compound & space group & case & theory & remark & result & measured \\
\hline
RbK3H4 & Pm-3m & - & DFT (PBEsol) & - & mean high-frequency relative permittivity 2.878; n∞ (orientational average) 1.696; ne − no 0.000 & - \\
altaite (lead monotelluride) & - & - & DFT (PBEsol) & doubtful & mean high-frequency relative permittivity 30.33; average lattice thermal conductivity at 300 K 2.530 W/(m·K); κl,avg (300 K, no isotope scattering) 2.541 W/(m·K); n∞ (orientational average) 5.507 & electronic permittivity = 33 (approximate value), thermal conductivity = 2.4 W/(m K) (300 K, bulk, approximate), refractive index = 5.5 (at 10600 nm, 298 K) \\
GaBP2 & R3m & - & DFT (PBEsol) & doubtful & mean high-frequency relative permittivity 10.67; n∞ (orientational average) 3.267 & - \\
SnSiO4 & I41md & - & DFT (PBEsol) & - & mean high-frequency relative permittivity 4.024; n∞ (orientational average) 2.006; ne − no 0.080 & - \\
pyrochlore lanthanum dititanate & - & - & DFT (PBEsol) & - & mean high-frequency relative permittivity 6.196; n∞ (orientational average) 2.489; ne − no 0.000 & - \\
cubic strontium titanium trioxide & - & starting symmetry: Pmmm & DFT (PBEsol) & - & mean high-frequency relative permittivity 6.358; n∞ (orientational average) 2.522; ne − no 0.000 & electronic permittivity = 5.1 (cubic perovskite, single crystal, ellipsometry), refractive index = 2.409 (cubic, at 589 nm, synthetic); SrTiO3 (phase not stated): size of the birefringence = 0.0024 (single crystal, fully 18O-substituted, approximate low-temperature maximum, under 1.40 kV/cm along [110], rotating analyzer) \\
K4Cl3F & Pm-3m & - & DFT (PBE) & - & mean high-frequency relative permittivity 2.193; n∞ (orientational average) 1.481; ne − no 0.000 & - \\
Na8SO3 & Pm-3m & - & DFT (PBE) & - & mean high-frequency relative permittivity 3.441; n∞ (orientational average) 1.855; ne − no 0.000 & - \\
Li4NaAg3S4 & P-43m & - & DFT (PBE) & doubtful & mean high-frequency relative permittivity 5.935 & - \\
silver tantalate & R-3c & +1.5% [0001] uniaxial strain & DFT (PBEsol) & - & mean high-frequency relative permittivity 7.042; n∞ (orientational average) 2.654 & - \\
Sr2BiTaO6 & R-3 & ε_biax = +2% in the (0001) plane & DFT (PBEsol) & - & mean high-frequency relative permittivity 5.603; n∞ (orientational average) 2.367; ne − no -0.070 & - \\
Ga3BP4 & P-43m & - & DFT (PBEsol) & doubtful & mean high-frequency relative permittivity 11.16; average lattice thermal conductivity at 300 K 46.85 W/(m·K); κl,avg (300 K, no isotope scattering) 49.68 W/(m·K); n∞ (orientational average) 3.341 & - \\